The atomic electron affinity of xenon is not positive, as its atom forms no stable anion. Cesium's atomic electron affinity is 46 kJ/mol.